Simulation summary

| compound | space group | method | volume per atom [Å³/atom] | experimental value |
|---|---|---|---|---|
| tetragonal ZrBa$_{2}$O$_{4}$ | P4/mmm | r²SCAN+rVV10 | 16.9 | ZrBa2O4 (I4/mmm): volume = 17.16 Å³/atom (diffraction) |